When Na7(HPO4)2(PO4) (Pmn2_1, orthorhombic) is calculated with DFT (PBEsol), the magnetic moment is 0.00 μ_B/atom.
When Sr2GaNbO6 (Fm-3m) is calculated with DFT (r2SCAN), the calculated smallest direct gap is 3.81 eV. As measured, Sr2GaNbO6 (I4/m) has a band gap of 3.8 eV (powder, diffuse reflectance).
When RbVCl3 (P63/mmc) is calculated with HSE06+D3, the maximum magnetic moment on an individual atom is 2.41 μ_B, the saturation magnetization is 0.00 T and the energetic preference for ferromagnetism over the lowest-lying alternative ordering is -151 meV per magnetic atom. In experiments on it, the ordered moment is 2.3 μB (for V, extrapolated to 0 K).
We ran DFT (PBE) on BiCd2O2(AsO4) (Cmc2_1, orthorhombic) and found that its crystal density is 6.71 g cm⁻³, its signed distance to the hull of all other phases (positive above) is -27 meV per atom and its atomization energy per atom is 3.80 eV/atom.